Simulation summary

rhombohedral PuNp6O12 (R-3) by r²SCAN -> sizes of spin moments (with spin-orbit coupling, Pu) 3.93 μB, net spin moment (with spin-orbit coupling) 19.25 μB per formula unit
monoclinic CaSb3O13P3 (P2_1/m) by r²SCAN -> electron mass (along b) 0.46 m_e, electron mass (at 10° from [101]) 2.6 m_e, electron mass (at 6° from [10−1]) 6.1 m_e
monoclinic C3H11AlOSi (C2/c), electron carriers by r2SCAN with spin–orbit coupling -> Seebeck coefficient at 900 K (doping 1e+18 per cm³) -645 μV/K, Seebeck coefficient at 900 K (doping 1e+19 per cm³) -446 μV/K, Seebeck coefficient at 900 K (doping 1e+20 per cm³) -251 μV/K, Seebeck coefficient at 900 K (doping 1e+21 per cm³) -69 μV/K
orthorhombic ordered GaP0.4Sb0.6 (Imm2), (100) face, d_slab = 8.3 Å by HSEsol -> surface electron affinity 3.88 eV
trigonal ScSiTe3 (P-31m), p-type transport by r2SCAN with spin–orbit coupling (remark: The undoped crystal's own electrons and holes change the coefficient by 10 μV/K or more up to 10¹⁸ per cm³ at 600 K and up to 10¹⁹ at 900 K, and the second set's often at heavier doping and lower temperature too. Those values hang on the gap, and on giving electrons and holes the same relaxation time. r2SCAN usually makes a gap too narrow. HSE06 gives these bands a gap of 0.97 eV) -> Seebeck coefficient at 900 K (doping 1e+18 per cm³) 127 μV/K, Seebeck coefficient at 900 K (doping 1e+19 per cm³) 334 μV/K, Seebeck coefficient at 900 K (doping 1e+20 per cm³) 232 μV/K, Seebeck coefficient at 900 K (doping 1e+21 per cm³) 86 μV/K
monoclinic ordered VBr1.5Cl0.5 (C2/m) by r2SCAN+U+rVV10 -> largest spin moment within a sphere 2.51 μB
monoclinic Zn4Au2La3 (C2/m) by r²SCAN -> nearest neighbours (Zn–Zn) 2.59 Å, nearest neighbours (Au–Zn) 2.68 Å, nearest neighbours (La–Zn) 3.21 Å
titanium(IV) oxide-II (Pbcn) by HSE -> magnetic moment 0.00 μB per atom
CuZnCr4Te8 (F-43m) by r2SCAN+rVV10 -> electrons per atom (filled shells, Cu 3d) 9.8, band centre from the Fermi level (filled shells, Cu 3d) -2.42 eV, electrons per atom (filled shells, Zn 3d) 10, band centre from the Fermi level (filled shells, Zn 3d) -7.47 eV, electrons per atom (filled shells, Cr 3d) 4.9, band centre from the Fermi level (filled shells, Cr 3d) -2.16 eV
orthorhombic Ni3Tl2Se4 (Fmmm) by LDA (remark: doubtful: it includes the strain energy of another functional's geometry) -> formation energy -0.22 eV per atom
TlGaF6 (R-3), +3% biaxial strain in the (0001) plane by HSE -> calculated smallest direct gap 4.858 eV, energy relative to the unstrained cell 0.768 meV/atom, mean in-plane stress, positive in tension 0.710 GPa
cubic strontium polonide (Fm-3m) by r2SCAN with spin–orbit coupling -> undoped conductivity over relaxation time (600 K) 6e-05 ×10¹⁸ per Ω m s, undoped conductivity over relaxation time (900 K) 0.0052 ×10¹⁸ per Ω m s
film of LaN(100) (Fm-3m) on GaAs(100) (F-43m) by r2SCAN+rVV10 with HSE06 band edges -> valence offset (film less substrate) -0.818 eV, conduction offset (film less substrate) -1.48 eV
tetragonal InTb2Ge2 (P4/mbm), (310) face by r²SCAN -> work function 3.55 eV
orthorhombic Lu2CaS4 (Pnma) by r²SCAN -> mean longitudinal polar phonon 39 meV
GaAl(BO3)2 (R-3) by r²SCAN -> energy above hull 0.0 meV/atom, cohesive energy 6.24 eV/atom, density 4.32 g/cm³
tetragonal ordered Rb1.5K0.5Te (P-4m2) by r2SCAN+rVV10 -> hole mass (in the ab plane) 14 m_e, hole mass (along c) 7.0 m_e
rhombohedral Ga4CdAs4Se (R3m) by r²SCAN -> elastic constant (C11) 125 GPa, elastic constant (C12) 39.0 GPa, elastic constant (C13) 34.1 GPa, elastic constant (C33) 143 GPa, elastic constant (C44) 31.8 GPa, elastic constant (C14) -10.2 GPa
CeFeGe3 (I4mm), at 7.5 GPa by GGA-PBEsol -> lowest optical phonon at the zone centre (negative if imaginary) 117.1 cm⁻¹
monoclinic Sr4RaBaS6 (C2/m) by HSE -> density 4.224 g/cm³, mean distance to the nearest neighbour 3.063 Å, lattice constant a 22.81 Å, lattice constant b 4.372 Å, lattice constant c 7.575 Å, β of the conventional cell 109.4 °
orthorhombic perovskite terbium scandate by HSE -> volume 12.3 Å³ per atom; vs observed: volume = 12.39 Å³/atom (diffraction)
orthorhombic aluminium molybdate (Pbcn), H_i center, optimal growth conditions for forming the defect by r2SCAN with HSE06 band edges -> formation energy with Fermi level at valence band top (charge +1) -2.22 eV, formation energy with Fermi level at valence band top (charge 0) 1.63 eV, formation energy with Fermi level at valence band top (charge -1) 6.41 eV
tetragonal MoYSi (P4/nmm) by SevenNet-l3i5 (machine-learned potential) -> lowest optical phonon at the zone centre (negative if imaginary) 117.8 cm⁻¹
trigonal Cu2LaBaAs2 (P-3m1) by r²SCAN -> absorption of a small sphere in water (400 to 700 nm) 14 μm²/μm³, absorption of a small sphere in water (700 to 1350 nm) 2.0 μm²/μm³